Q: What does r²SCAN, harmonic give for tetragonal AgMgPd2 (space group P4/mmm)?
A: The ratio of the lowest phonon gap's upper edge to its lower (1 if there is no gap) by r2SCAN is 1.37, the zero-point energy by r2SCAN is 28.4 meV per atom and the vibrational entropy at 298 K by r2SCAN is 146.8 J/(mol K).

Q: What does PET-OMAD-S (machine-learned potential) give for anti-La2O3-type Mg3Sb2 (1 GPa)?
A: The entropy at 298.15 K is 181.95 J/(mol K).
Experimentally, Mg3Sb2 (hexagonal, P-3m1) at ambient pressure has a standard entropy of 136.6 J/(mol K) (298 K).

Task: estimate the PET-OMAD-S (machine-learned potential) result for tetragonal Co2ScSi2 (space group I4/mmm).
Answer: lowest optical phonon at the zone centre (negative if imaginary) 196.6 cm⁻¹, mean linear thermal expansion coefficient at 300 K 8.413 10⁻⁶/K, mean Grüneisen parameter at 300 K 1.542, heat capacity at constant pressure at 300 K 106.95 J/(mol K) and entropy at 298.15 K 109.25 J/(mol K)

Task: estimate the PET-OMat, harmonic (on a structure that the potential relaxed and DFT didn't) result for tetragonal H3HfTa (space group P4/nmm) (element: H).
Answer: ratio of the lowest phonon gap's upper edge to its lower (1 if there is no gap) by a learned potential 5.3, zero-point energy by a learned potential 146.1 meV per atom, vibrational entropy at 298 K by a learned potential 79.0 J/(mol K), harmonic heat capacity at 298 K by a learned potential 55.5 J/(mol K), mean frequency of H's vibrations by a learned potential 1221 cm⁻¹ and root-mean-square displacement of H along one axis at 298 K by a learned potential 0.130 Å

Q: What does PBEsol give for rock-salt zirconium mononitride (ZrN)?
A: The mean linear thermal expansion coefficient at 300 K is 6.094 10⁻⁶/K, the mean Grüneisen parameter at 300 K is 1.771, the heat capacity at constant pressure at 300 K is 39.96 J/(mol K) and the entropy at 298.15 K is 37.36 J/(mol K).
As measured, ZrN (Fm-3m) has a linear thermal expansion coefficient of 7.2 10⁻⁶/K (B1 (NaCl)), a heat capacity of 40.44 J/(mol K) (298.15 K) and a standard entropy of 9.29 cal/(mol K) (S(298.15 K) - S(0 K)).

Q: What does PET-OMat, harmonic (on a structure that the potential relaxed and DFT didn't) give for zircon-type europium(III) arsenate (EuAsO4)?
A: The ratio of the lowest phonon gap's upper edge to its lower (1 if there is no gap) by a learned potential is 1.67, the zero-point energy by a learned potential is 62.5 meV per atom, the vibrational entropy at 298 K by a learned potential is 138.0 J/(mol K) and the harmonic heat capacity at 298 K by a learned potential is 117.0 J/(mol K).

Q: What does PET-OMAD-S (machine-learned potential) give for akimotoite (magnesium metasilicate) (MgSiO3) (12 GPa)?
A: The lowest optical phonon at the zone centre (negative if imaginary) is 305.1 cm⁻¹, the mean linear thermal expansion coefficient at 300 K is 4.863 10⁻⁶/K, the mean Grüneisen parameter at 300 K is 1.200, the heat capacity at constant pressure at 300 K is 76.60 J/(mol K) and the entropy at 298.15 K is 49.960 J/(mol K).
As measured, MgSiO3 (Pbca) at ambient pressure has a Grüneisen parameter of 1.05 (single crystal, 295 K). As measured, MgSiO3 (R-3) at ambient pressure has a linear thermal expansion coefficient of 8.13 10⁻⁶/K (298 to 876 K, X-ray cell volumes). As measured, MgSiO3 (akimotoite, R-3) at ambient pressure has a standard entropy of 54.013 J/(mol K) (298 K). As measured, MgSiO3 (ilmenite, R-3) at ambient pressure has a heat capacity of 78 J/(mol K) (300 K).

Task: estimate the PBEsol, harmonic result for LiScHf2N4 (space group I-4m2).
Answer: ratio of the lowest phonon gap's upper edge to its lower (1 if there is no gap) by PBEsol 1, zero-point energy by PBEsol 65.9 meV per atom, vibrational entropy at 298 K by PBEsol 149.6 J/(mol K) and harmonic heat capacity at 298 K by PBEsol 153.6 J/(mol K)

Task: estimate the self-consistent phonons (a learned potential corrected by r²SCAN, on DFT's structure as the potential relaxed it when warm) result for LiAgTe (space group Pnma) (temperature: 600).
Answer: lowest static frequency in the superlattice at 600 K by SCPH in a potential corrected to r2SCAN 16 cm⁻¹, static frequency of the softest mode that doubles the cell at 600 K by SCPH in a potential corrected to r2SCAN 16 cm⁻¹, static frequency of the lowest optical mode at Γ at 600 K by SCPH in a potential corrected to r2SCAN 17 cm⁻¹, anharmonicity σ at 600 K by SCPH in a potential corrected to r2SCAN 0.59, vibrational free energy at 600 K by SCPH in a potential corrected to r2SCAN -219.9 meV per atom and vibrational entropy at 600 K by SCPH in a potential corrected to r2SCAN 178.8 J/(mol K)

Task: estimate the PET-OMAD, anharmonic (SCPH), at 300 K, on a structure that the potential relaxed and DFT didn't result for defect chalcopyrite mercury indium selenide (HgIn2Se4) (temperature: 300).
Answer: volume at 300 K by SCPH in a learned potential 28.47 Å³ per atom and vibrational entropy at 300 K by SCPH in a learned potential 304.5 J/(mol K)
Measurements on HgIn2Se4 (I-4) find a volume of 28.00 Å³/atom (diffraction).

Q: What does a learned potential, harmonic, at constant volume, on a structure that the potential relaxed and DFT didn't give for trigonal Bi3Pb5Te10 (space group P-3m1)?
A: The harmonic heat capacity at 298 K by a learned potential is 443 J/(mol K).

Task: estimate the a learned potential, harmonic, on a structure that the potential relaxed and DFT didn't result for orthorhombic GdK5O4 (space group Pmmn).
Answer: ratio of the lowest phonon gap's upper edge to its lower (1 if there is no gap) by a learned potential 1.24, zero-point energy by a learned potential 37.6 meV per atom and vibrational entropy at 298 K by a learned potential 317 J/(mol K)

Task: estimate the harmonic phonons (r²SCAN+U, with PBEsol+U's Born charges) result for Li2Co3O6 (space group C2/m) (element: Li).
Answer: ratio of the lowest phonon gap's upper edge to its lower (1 if there is no gap) by r2SCAN+U 1, zero-point energy by r2SCAN+U 80.1 meV per atom, vibrational entropy at 298 K by r2SCAN+U 146 J/(mol K), harmonic heat capacity at 298 K by r2SCAN+U 191 J/(mol K), mean frequency of Li's vibrations by r2SCAN+U 315 cm⁻¹ and mean force constant of Li by r2SCAN+U 44 N/m

Q: What does a learned potential, quasi-harmonic to first order, at constant pressure, on a structure that the potential relaxed and DFT didn't give for tetragonal Ni4P4V5 (space group I4/m)?
A: The heat capacity at constant pressure at 300 K by a learned potential is 283 J/(mol K).

Q: What does PET-OMAD-S (machine-learned potential) give for O3-type sodium cobalt oxide (NaCoO2)?
A: The mean linear thermal expansion coefficient at 300 K is 7.919 10⁻⁶/K, the mean Grüneisen parameter at 300 K is 1.056, the heat capacity at constant pressure at 300 K is 75.76 J/(mol K) and the entropy at 298.15 K is 62.00 J/(mol K).
Measurements on NaCoO2 (R-3m) find a linear thermal expansion coefficient of 17.1 10⁻⁶/K (O3-type layered, powder, along c, 300 K, temperature-dependent synchrotron XRD).

Q: What does PBEsol, harmonic give for cubic LiRh2Sb (space group Fm-3m) (element: Sb)?
A: The ratio of the lowest phonon gap's upper edge to its lower (1 if there is no gap) by PBEsol is 1.82, the zero-point energy by PBEsol is 40.2 meV per atom, the vibrational entropy at 298 K by PBEsol is 114.8 J/(mol K), the harmonic heat capacity at 298 K by PBEsol is 89.6 J/(mol K), the mean frequency of Sb's vibrations by PBEsol is 164 cm⁻¹ and the root-mean-square displacement of Sb along one axis at 298 K by PBEsol is 0.063 Å.

Q: What does PBEsol, harmonic, at constant volume give for tetragonal Be4Li3Si4 (space group I4/mmm) (element: Li)?
A: The harmonic heat capacity at 298 K by PBEsol is 221 J/(mol K).

Task: estimate the PBEsol result for ZnCNi3 (space group Pm-3m).
Answer: lowest optical phonon at the zone centre (negative if imaginary) 148.4 cm⁻¹, mean linear thermal expansion coefficient at 300 K 9.218 10⁻⁶/K, mean Grüneisen parameter at 300 K 1.754, heat capacity at constant pressure at 300 K 109.10 J/(mol K) and entropy at 298.15 K 151.10 J/(mol K)

Task: estimate the PBEsol result for hexagonal nickel(II) selenide (NiSe) (space group P63/mmc).
Answer: lowest optical phonon at the zone centre (negative if imaginary) 101.7 cm⁻¹, mean linear thermal expansion coefficient at 300 K 14.16 10⁻⁶/K, mean Grüneisen parameter at 300 K 2.139, heat capacity at constant pressure at 300 K 49.96 J/(mol K) and entropy at 298.15 K 72.34 J/(mol K)
When NiSe (phase not stated) is measured, the heat capacity is 53.4 J/(mol K) (298 K) and the standard entropy is 75.2 J/(mol K) (298 K).

Task: estimate the r²SCAN, harmonic, at constant volume result for rhombohedral TeO3 (tellurium(VI) oxide) (space group R-3c).
Answer: harmonic heat capacity at 298 K by r2SCAN 70.8 J/(mol K)

Q: What does PBEsol give for anatase-type stannic oxide (SnO2)?
A: The lowest optical phonon at the zone centre (negative if imaginary) is 145.9 cm⁻¹, the mean linear thermal expansion coefficient at 300 K is 3.017 10⁻⁶/K, the thermal expansion coefficient across the c axis at 300 K is 0.579 10⁻⁶/K, the thermal expansion coefficient along the c axis at 300 K is 7.893 10⁻⁶/K, the mean Grüneisen parameter at 300 K is 0.600 and the heat capacity at constant pressure at 300 K is 56.85 J/(mol K).
As measured, SnO2 (P42/mnm) has a linear thermal expansion coefficient of 3.76 10⁻⁶/K (295 to 923 K) and a Grüneisen parameter of 0.88. As measured, SnO2 (cassiterite, P42/mnm) has a linear thermal expansion coefficient of 3.9 10⁻⁶/K (along c, 313 K) and a heat capacity of 52.6 J/(mol K) (298.15 K). As measured, SnO2 (rutile, P42/mnm) has a linear thermal expansion coefficient of 3.3 10⁻⁶/K (in the basal plane, 298 K).

Q: What does PBEsol, harmonic give for Cs2CuSb (space group Cmcm) (element: Cu)?
A: The ratio of the lowest phonon gap's upper edge to its lower (1 if there is no gap) by PBEsol is 1.43, the zero-point energy by PBEsol is 14.0 meV per atom, the vibrational entropy at 298 K by PBEsol is 223.6 J/(mol K), the harmonic heat capacity at 298 K by PBEsol is 98.0 J/(mol K) and the mean frequency of Cu's vibrations by PBEsol is 110 cm⁻¹.

Q: What does a learned potential, harmonic, on a structure that the potential relaxed and DFT didn't give for orthorhombic GdH4Ir2Sc (space group Amm2) (element: H)?
A: The ratio of the lowest phonon gap's upper edge to its lower (1 if there is no gap) by a learned potential is 2.94, the zero-point energy by a learned potential is 126.6 meV per atom, the vibrational entropy at 298 K by a learned potential is 159.2 J/(mol K), the mean frequency of H's vibrations by a learned potential is 1224 cm⁻¹ and the root-mean-square displacement of H along one axis at 298 K by a learned potential is 0.139 Å.

Task: estimate the PBEsol, harmonic, at constant volume result for orthorhombic AlF6MgNa (space group Imma).
Answer: harmonic heat capacity at 298 K by PBEsol 181.8 J/(mol K)